LaSn [Cmcm, No. 63] was studied in r²SCAN, where its room-temperature resistivity equals 60.0 μΩ·cm.
When CrO2Pd (R-3m) is measured, the resistivity is 9 μΩ cm (delafossite, in the basal plane, 295 K, electrical transport). delafossite CrO2Pd was studied in PBEsol, where its room-temperature resistivity equals 6.9 μΩ·cm.
Within r²SCAN, AgAl7 [P2/m, No. 10] is found to have a room-temperature resistivity of 5.9 μΩ·cm.
Within r²SCAN, Ni2SiTa3 [Fd-3m, No. 227] is found to have a room-temperature resistivity of 260.0 μΩ·cm.
Within r²SCAN, GeSbTa [P4/nmm, No. 129] is found to have a room-temperature resistivity of 47.3 μΩ·cm.
Within r²SCAN, Mo7Si [Pm-3, No. 200] is found to have a room-temperature resistivity of 46.6 μΩ·cm.
PdSeTe [Pmn21, No. 31] was studied in r²SCAN, where its room-temperature resistivity equals 58.3 μΩ·cm.
Within PBEsol, CHf2N3Ti2 [Imm2, No. 44] (using the Ti2Nb2CN3 cell parameters) is found to have a room-temperature resistivity of 14.3 μΩ·cm.
AlB2Ru2 [P4/mbm, No. 127] was studied in r²SCAN (remark: doubtful), where its room-temperature resistivity equals 168.3 μΩ·cm.
AuLi [P213] (on the lattice of AuZn) was studied in r²SCAN, where its room-temperature resistivity equals 23.9 μΩ·cm.
In experiments on unstrained Mo (Im-3m), the resistivity is 5.2 μΩ cm (bulk). Mo [Im-3m] (+3% uniaxial strain along [001]) was studied in PBEsol, where its room-temperature resistivity equals 5.9 μΩ·cm.
Within PBEsol, Ti2C [P42/mnm] is found to have a room-temperature resistivity of 25.3 μΩ·cm.
Ba2IrCu [R3m] was studied in PBEsol+SOC, where its room-temperature resistivity equals 30.0 μΩ·cm.
As2DyNi4 [P42/mnm, No. 136] was studied in r²SCAN, where its room-temperature resistivity equals 40.0 μΩ·cm.
TiW3 [P4/mmm, No. 123] was studied in PBEsol+SOC, where its room-temperature resistivity equals 9.6 μΩ·cm.
Within r²SCAN, ZrSnTe [P4/nmm] is found to have a room-temperature resistivity of 32.0 μΩ·cm.
Within PBEsol, TiVAlN [P-6m2] is found to have a room-temperature resistivity of 35.7 μΩ·cm.
Rh2ScSi2 [I4/mmm, No. 139] was studied in r²SCAN, where its room-temperature resistivity equals 18.1 μΩ·cm.
Within r²SCAN, BaCdRh [C2/m, No. 12] is found to have a room-temperature resistivity of 52.6 μΩ·cm.
When GeNi (Pnma) is measured, the resistivity is 15 μΩ cm (film). Within PBEsol, orthorhombic GeNi is found to have a room-temperature resistivity of 10.2 μΩ·cm.
PS2Sc3 [Immm, No. 71] was studied in r²SCAN, where its room-temperature resistivity equals 18.8 μΩ·cm.
Pt3Pd5 [R-3m] (on the lattice of Pt3Ag5) was studied in r²SCAN, where its room-temperature resistivity equals 20.1 μΩ·cm.
AgLa4Pd3 [Pmm2, No. 25] was studied in r²SCAN, where its room-temperature resistivity equals 36.0 μΩ·cm.
Within r²SCAN, Cu4Ge4Sc3 [Immm, No. 71] is found to have a room-temperature resistivity of 20.0 μΩ·cm.